[measured] H12OsN5Cl3O (I4mm, 44 atoms per cell, diffraction): unit-cell volume = 461 Å³
[measured] AuYb (CsCl type, Pm-3m, 2 atoms per cell, 298 K): unit-cell volume = 45 Å³
[measured] Ni3Al (L12, Pm-3m, 4 atoms per cell): unit-cell volume = 45 Å³
[measured] As2Pb2O5 (P21/c, 36 atoms per cell, diffraction): unit-cell volume = 621 Å³
[measured] Cs5SiAs3 (Pnma, Z = 4, diffraction): unit-cell volume = 1380 Å³
[measured] SrCuF4 (KBrF4 type, I4/mcm, Z = 4): unit-cell volume = 340 Å³
[measured] ThSn3 (Pm-3m, 4 atoms per cell, diffraction): unit-cell volume = 105 Å³
[measured] Ca2AlFeAsO3 (P4/nmm, 16 atoms per cell, 295 K, neutron powder diffraction): unit-cell volume = 212 Å³
[measured] Cl (P42/ncm, 16 atoms per cell, diffraction): unit-cell volume = 448 Å³
[measured] YbAlB4 (Cmmm, Z = 4, single crystal, 298 K, single-crystal X-ray diffraction): unit-cell volume = 238 Å³
[measured] HgBa2Ca2Cu3O8 (Hg-1223, P4/mmm, 16 atoms per cell, nominal formula, 6% occupied extra oxygen site): unit-cell volume = 236 Å³
[measured] EuIn4Ir (Cmcm, Z = 4, 293 K, diffraction): unit-cell volume = 568 Å³
[measured] DyTlPd (P-62m, 9 atoms per cell, diffraction): unit-cell volume = 192 Å³
[measured] NiP2 (C2/c, 12 atoms per cell, diffraction): unit-cell volume = 174 Å³
[measured] InAs (F-43m, 8 atoms per cell, 298 K): unit-cell volume = 222 Å³
[measured] NaC2O2N4H7 (Pnma, 64 atoms per cell, 293 K, diffraction): unit-cell volume = 593 Å³
[measured] RbInSe2 (C2/c, Z = 16, diffraction): unit-cell volume = 2100 Å³
[measured] Eu3S4 (Th3P4 type, I-43d, Z = 4): unit-cell volume = 621 Å³
[measured] Mn(OH)2 (pyrochroite, P-3m1, Z = 1): unit-cell volume = 45 Å³
[measured] K3VS4 (Pnma, 32 atoms per cell, diffraction): unit-cell volume = 882 Å³